When Li2Zr2Ir2SnGe (P-4m2) is calculated with r2SCAN with spin–orbit coupling, the valence-band spin splitting is 30 meV, the spin-splitting coefficient αVB is 0.34 eV Å and the spin-splitting energy ΔE (CB) is 140 meV.
When La3BiN (lanthanum bismuth nitride) (P6_3/mmc) is calculated with r2SCAN+rVV10, the formation energy per atom is -1.20 eV atom⁻¹.
When a neutral vacancy on the selenium sublattice (V(Se)) (site 2 of 3) in a sheet of ordered HfPtS1.5Se2.5 (periodic cell with 36 atoms) is calculated with HISS, the calculated maximum gap around the Fermi energy is 1.605 eV and the calculated energy gap between occupied and unoccupied states is 1.605 eV.
We ran r2SCAN+rVV10 on Bi4In2S9 (bismuth indium sulfide) (P-3c1) and found that its lattice vibrational free energy at 50 K is 28 meV/atom, its lattice vibrational free energy at 100 K is 22 meV/atom, its lattice vibrational free energy at 200 K is -1 meV/atom, its lattice vibrational free energy at 298 K is -35 meV/atom, its lattice vibrational free energy at 600 K is -182 meV/atom and its lattice vibrational free energy at 1000 K is -437 meV/atom.
When intermetallic La8Au2Ga (C2/m) is calculated with DFT-r2SCAN, the real permittivity ε′ at 633 nm is -11 and the imaginary permittivity ε″ at 633 nm is 24.
When Al2SbAs (I-42d) is calculated with r2SCAN+rVV10, the nearest-neighbour bond length d(Al–As) is 2.47 angstrom and the nearest-neighbour bond length d(Al–Sb) is 2.65 angstrom.
When CrNbS5 (chromium niobium sulfide) (P2_1/m) is calculated with r2SCAN+rVV10 (remark: without LO-TO splitting), the highest phonon wavenumber at q = 0 (without LO–TO splitting) is 526 1/cm.
We ran DFT-r2SCAN on intermetallic ZrNb6Sn6 (P6/mmm) and found that its Zr 4d projected DOS at the Fermi level (states/eV per Zr atom) is 0.50, its Nb 4d projected DOS at the Fermi level (states/eV per Nb atom) is 0.64, its Sn 5s projected DOS at the Fermi level (states/eV per Sn atom) is 0.008 and its Sn 5p projected DOS at the Fermi level (states/eV per Sn atom) is 0.070.
We ran DFT-r2SCAN on the (11-1) surface of monoclinic HfO2 (P21/c) and found that its specific surface energy is 1.26 J/m^2.
When C8H10N4O4S (P-1) is calculated with DFT-r2SCAN, the Eg (r2SCAN, no SOC) is 1.56 eV.
When MnGeP2 (I-42d) is calculated with PBE+U, the local spin moment on Mn is 4.26 Bohr magnetons.
We ran DFT-r2SCAN on Ag5CuV2O8 (silver copper vanadium oxide) (P1) and found that its G-modulus is 16 GPa and its E is 45 GPa.
We ran r2SCAN+rVV10 on HfSnS3 (Pnma) (at 300 K) and found that its κL,a is 0.98 W/mK, its κ_lat (b axis) is 4.5 W/mK and its phonon thermal conductivity parallel to c is 0.73 W/mK.
When the thorium self-interstitial (Th(i)) in ThNI (P4/nmm) is calculated with r2SCAN+rVV10 with HSE06 band edges, the E_ZPL (electron capture, initial charge +3) is 1.87 eV, the relaxation energy for electron capture in charge state +3 is 0.44 eV, the avg. phonon energy (e⁻ capture at q = +3) is 20 meV, the classical nonradiative multiphonon (NMP) barrier for electron capture in charge state +3 is 1.15 eV, the peak emission energy Eem for electron capture at charge +3 (if radiative) is 1.43 eV and the luminescence band width at 300 K for capture of an electron by the defect with charge +3 is 0.37 eV.
We ran DFT-r2SCAN on intermetallic Ba2NiPdIn4 (Amm2) and found that its zz component of the Ni electric-field-gradient tensor in its principal axis system is -2.50 ×10²¹ V/m², its asymmetry parameter of the electric field gradient at Ni is 0.53, its absolute value of the nuclear quadrupole coupling constant of nickel is 9.79 MHz, its highest zero-field quadrupole resonance frequency of the Ni nuclei is 5.11 MHz, its zz component of the Pd electric-field-gradient tensor in its principal axis system is 7.47 ×10²¹ V/m² and its asymmetry parameter of the electric field gradient at Pd is 0.01.
We ran r2SCAN+rVV10 on KNaAsSe3 (Cmcm) and found that its visible light transmission (VLT) through a 10 nm film is 81 %, its width of the energy range where the principal components of Re ε differ in sign is 1.36 eV and its absorptive part ε2 of the interband dielectric function averaged from 800 to 2500 nm is 0.41.
When KYbP2O7 (P2_1/c) is calculated with DFT-r2SCAN, the C44 is 15.4 GPa, the C55 is 15.8 GPa, the C66 is 54.5 GPa, the C15 is 6.9 GPa, the C25 is 6.0 GPa and the C35 is -11.9 GPa.
When MnAsS4 (C2/m) (calculated at 600 K) is calculated with r2SCAN+rVV10, the median group velocity of heat-carrying phonons along the direction of highest thermal conductivity is 3.1 km s⁻¹ and the median relaxation time of heat-carrying phonons along the highest-κ direction is 5.9 ps.
We ran DFT-r2SCAN on CoSnSi (P21/m) and found that its V/N is 15.6 Å3/atom.
When Ag2GeBr4 (Fdd2) is calculated with r2SCAN with spin–orbit coupling, the valence-band spin splitting is 0.00 meV and the spin-splitting energy ΔE (CB) is 13 meV.
When P vacancy in β-ZnP2 (P21/c) (site 4e at 0.38 0.57 0.72) is calculated with DFT-HSE06 (remark: further charges may be stable), the luminescence band width at 300 K for capture of an electron by the defect with charge +1 is 0.20 eV.
When CO2-III (Cmce) (2 GPa) is calculated with PBEsol+D3, the calculated band-gap energy is 6.20 eV.
We ran DFT-r2SCAN on NaTaO3 (sodium tantalum oxide) (R3c) and found that its formation energy per atom is -2.89 eV atom⁻¹. As measured, NaTaO3 (orthorhombic perovskite, Pnma) has a formation enthalpy of -1378 kJ/mol (powder, 298 K, oxide melt solution calorimetry with thermochemical cycle).
When skutterudite IrAs3 is calculated with DFT-r2SCAN, the shear modulus (isotropic average) is 96.9 GPa, the E (polycrystalline average) is 237 GPa, the ν_iso is 0.225, the C12 is 73.2 GPa, the C13 is 73.2 GPa and the C44 is 91.4 GPa.
When MgTiO3 perovskite (Pnma) is calculated with DFT-r2SCAN, the C11 is 413 GPa, the C12 is 112 GPa, the C13 is 136 GPa, the C22 is 375 GPa, the C23 is 100 GPa and the C33 is 333 GPa.
We ran DFT-r2SCAN on Ba2TbNbO6 (barium terbium niobium oxide) (I4/m) and found that its V/N is 15.2 Å3/atom. As measured, it has a volume of 15.19 Å³/atom (diffraction).
When Ca2Pt4Ge3Sb (P-4m2) is calculated with DFT-r2SCAN, the CIELAB lightness L* is 79, the color coordinate a* is 3, the CIELAB b* is 10 and the chroma C* is 10.
When intermetallic MgIrCuZn (F-43m) is calculated with DFT-r2SCAN, the ⟨q_Bader⟩(Mg) is 1.60 e, the ⟨q_Bader⟩(Ir) is -1.69 e, the ⟨q_Bader⟩(Cu) is -0.22 e and the ⟨q_Bader⟩(Zn) is 0.31 e.
We ran r2SCAN+U shifted to the HSE06 gap on RbNiAsF6 (P3) and found that its energy at which direct absorption first reaches 1 per micrometre is 5.55 eV, its calculated absorption onset relative to the band gap is 0.03 eV, its energy at which direct absorption first reaches 10 per micrometre is 6.65 eV, its coefficient of direct absorption for 589 nm light is 0.00 per μm and its maximum theoretical PV efficiency for a 0.5-micrometer-thick absorber (direct absorption only) is 0.0 %.
When intermetallic Y2NiIr (P2_1/m) is calculated with DFT-r2SCAN, the V/N is 20.8 Å3/atom.
When Tl3YbSe3 (thallium ytterbium selenide) (P2_1/m) is calculated with r2SCAN+rVV10, the V/N is 30.7 Å3/atom.
We ran DFT-r2SCAN on Sc2NbRh5B2 (scandium niobium rhodium boride) (P4/mbm) and found that its nearest-neighbour bond length d(Rh–B) is 2.24 angstrom, its nearest-neighbour bond length d(Nb–Rh) is 2.66 angstrom and its nearest-neighbour bond length d(Sc–B) is 2.69 angstrom.